First-principles data

1. TiAgAl (space group Immm): r2SCAN meta-GGA mass density 6.155 g cm⁻³, average nearest-neighbour interatomic distance 2.641 Å, lattice parameter along the a axis 4.447 Å, unit cell dimension b 5.642 Å, c-axis lattice parameter 7.859 Å, mean Ag-site bond distance (CN = 11) 2.837 Å
2. orthorhombic V₆CrRu (space group Cmmm), at a pressure of 20 GPa: HSE06 hybrid DFT theoretical band gap 0.0 eV
3. rhombohedral BaLa₂SnO₆ (space group R3), uniaxial [0001] strain of +3%: DFT (PBEsol) V/N 17 Å³ per atom
4. triclinic CuS₂O₇ (space group P1̄): r2SCAN meta-GGA magnetic moment 0.1 μB per atom
5. tetragonal TaPd (space group P4/nmm), isolated Al solute atom: r2SCAN meta-GGA (remark: it replaces Ta; with a chemical potential of -0.13 eV for the replaced atom) solution enthalpy referenced to the pure solute element -0.92 eV
6. orthorhombic Ca₃Ga₂Al₉ (space group Immm): r2SCAN meta-GGA heat of formation -0.2 eV per atom
7. AgAu6Zn6 (space group P6/mmm): r2SCAN meta-GGA principal component of the electric field gradient at the zinc site 2.61 ×10²¹ V/m², (Vxx − Vyy)/Vzz at the Zn site 0.46, absolute value of eQV_zz/h at the zinc nucleus 7.71 MHz, Zn NQR frequency ν_NQR (highest line) 2.23 MHz
8. BaCa3F8 (space group Pm-3m): r2SCAN meta-GGA dimensionless Fröhlich coupling strength for electrons 4.09, polaron binding energy for electrons 228 meV, effective mass of the electron polaron 1.6 m0, hole–LO-phonon Fröhlich coupling αh 8.41, mean longitudinal optical phonon energy 53 meV
9. one-dimensional long-period superstructure PdCu₃ (1 1 7) (space group P4/mmm): the study of adsorption in HSE06+D4 (starting from r2SCAN's structures) ΔE_H* (HSE06+D4) -0.51 eV, ΔE_ads(CO) at the HSE06-D4 level -1.44 eV, ΔΔE_ads(H − CO) with the D4-corrected HSE06 hybrid functional 0.93 eV
10. monoclinic CsC₃N₃Se₃ (space group C2/c): r2SCAN+rVV10 monolayer thickness between outermost atomic centers 8.49 Å, layer-to-layer distance in the crystal 11.16 Å, min. interlayer contact length 3.65 Å
11. SrCrF5 (space group C2/c): r2SCAN+U maximum local spin magnetic moment μ_spin within a sphere 2.37 μB, average spin splitting in the highest 1 eV of occupied states 0.011 eV, mean spin-splitting energy over the first 1 eV of the unoccupied bands 0.002 eV, altermagnetic stabilisation energy, min E_other − min EAM 0.0 meV per magnetic atom
12. C40 vanadium disilicide: AM05 longitudinal sound velocity 9.18 km s⁻¹, S-wave velocity VS 5.75 km s⁻¹, θD 815 K [experimental value: longitudinal speed of sound 8.757 km/s (ultrasonic), transverse speed of sound 5.54 km/s (by ultrasonic measurement), Debye temperature 665 K (calorimetric, low-temperature specific heat)]
13. AgIrI4 (space group C2/m): r2SCAN+rVV10 DOS effective mass m*_DOS (holes) 0.86 m0, NV (300 K) 2e+19 cm^-3, energy offset between the first and second valence bands 0.47 eV
14. orthorhombic YMn₂CP (space group Cmcm): r2SCAN meta-GGA CIELAB lightness 74, CIELAB a* 0.00, colour coordinate b* 4, metric chroma C*ab 4
15. CuCd2InSe4 (space group Cm): HSE06 hybrid DFT theoretical direct band gap 0.70 eV, theoretical band gap including spin-orbit coupling 0.66 eV, theoretical min. direct gap (incl. SOC) 0.66 eV [experimental value: CuCd2InSe4 (alloy, F-43m): band gap 1.05 eV]
16. tetragonal Ba₃PbBr₈ (space group I4/mmm): r2SCAN shifted to the HSE06 gap with spin–orbit coupling long-wavelength index of refraction 1.92, electronic dielectric constant 3.70, index of refraction at 589 nm 1.99, birefringence in the long-wavelength limit 0.000, double refraction for 589 nm light 0.001, Abbe number Vd 19
17. trigonal Ca₂H₃Br (space group P3̄m1), T/K = 300: r2SCAN meta-GGA cubic-to-harmonic force ratio in percent at classical thermal displacements 18
18. Li2O (space group Fm-3m), holes: PBEsol on HSE06 bands with spin–orbit coupling (remark: The power factor isn't converged with the carriers' mesh of wavevectors) charge-carrier drift mobility μ at a temperature of 300 K 15 cm²/(V s), 300 K thermoelectric weighted mobility (μW) 170 cm²/(V s), diffusion coefficient D at room temperature 0.39 cm²/s, carrier momentum relaxation time τm at room temperature 20 fs, percentage of resistivity due to acoustic-phonon scattering, rounded to the nearest 5 percent 15, conductivity effective mass at room temperature 2.3 m0
19. monoclinic CrGa₂ (space group C2/c): r2SCAN meta-GGA bulk modulus B0 80 GPa
20. molybdenum(VI) oxide-II (space group P2₁/m), In substitutional on Mo, substituted fraction x = 1/8: SOGGA11 theoretical ε(lowest unoccupied) − ε(highest occupied) 0.530 eV
21. Ga–In–Zn–O glass (26.4 at.% Ga, 11 at.% In, 3.3 at.% Zn and 59.3 at.% O): r2SCAN+rVV10 (remark: a learned potential made the glass) mean Born effective charge (BEC) on gallium atoms 2.95 e, mean Born effective charge (BEC) on indium atoms 3.27 e, mean Born effective charge (BEC) on oxygen atoms -2.04 e, mean Born effective charge (BEC) on zinc atoms 2.16 e
22. Mg(101̄1) on top of HfS₃(001): r2SCAN+rVV10 with HSE06 band edges (remark: this method failed a lab check: a barrier's change between two metals on one substrate) electron barrier height 0.03 eV, hole barrier height 1.91 eV
23. monoclinic Rb₂NaCeBr₆ (space group P2₁/c): r2SCAN+U shifted to the HSE06 gap direct absorption onset at α = 1 μm⁻¹ 6.25 eV, theoretical blueshift of the absorption onset from the bandgap 1.42 eV, direct absorption onset at α = 10 μm⁻¹ 6.43 eV, α_dir(589 nm) 0.00 per μm, ideal PCE at 0.5 μm absorber thickness (direct transitions only) 0.0 %
24. Zr–Ta–O glass (20.5 at.% Zr, 11 at.% Ta and 68.5 at.% O): r2SCAN+rVV10 (remark: a learned potential made the glass) cv (harmonic, 100 K) 0.151 J g⁻¹ K⁻¹, cv (harmonic, 150 K) 0.232 J g⁻¹ K⁻¹, cv (harmonic, 200 K) 0.295 J g⁻¹ K⁻¹, cv (harmonic, 250 K) 0.343 J g⁻¹ K⁻¹, cv (harmonic, 300 K) 0.377 J g⁻¹ K⁻¹, cv (harmonic, 400 K) 0.422 J g⁻¹ K⁻¹
25. tetragonal germanium carbide (GeC) (space group P4₂/mnm): r2SCAN meta-GGA lowest zone-centre optic mode frequency (negative when imaginary) 81.38 cm-1
26. orthorhombic La₂AlGe (space group Amm2): r2SCAN meta-GGA shear modulus G 37 GPa, elastic modulus 92 GPa
27. hexagonal NaBeP (space group P6₃/mmc): r2SCAN+rVV10 heat of formation -0.6 eV per atom
28. CsCdNpTe3 (space group Cmcm): r2SCAN+rVV10 Np 5f-band center vs. VBM (occupied states) -0.79 eV, Te 5s orbital occupancy per atom 1.8, Te 5s-band center vs. VBM (occupied states) -11.03 eV, Te 5p orbital occupancy per atom 4.8, Te 5p-band center vs. VBM (occupied states) -2.39 eV
29. monoclinic LiBa₃IrO₆ (space group C2/c): r2SCAN meta-GGA average Bader volume per Li atom 3.6 Å3, average Bader volume per Ba atom 23.0 Å3, average Bader volume per Ir atom 11.2 Å3, average Bader volume per O atom 14.5 Å3
30. AgMg2InS4 (space group I-42m), Ce on Ag's site: HSE06 hybrid DFT (remark: further charges may be stable) (2+/1+) double donor level above the valence band 2.53 eV, (2+/1+) double donor level below the conduction band 0.29 eV
31. monoclinic Sr₂(O₂)Br₃ (space group C2/m): r2SCAN+rVV10 energy above the convex hull 55 meV atom⁻¹, crystal binding energy relative to isolated atoms 4.00 eV per atom, mass density 4.00 g cm⁻³
32. Hf5Si3 (space group P63/mcm): r2SCAN meta-GGA ρ (I ∥ a) at room temperature 49 μΩ-cm, c-axis resistivity at room temperature 24 μΩ-cm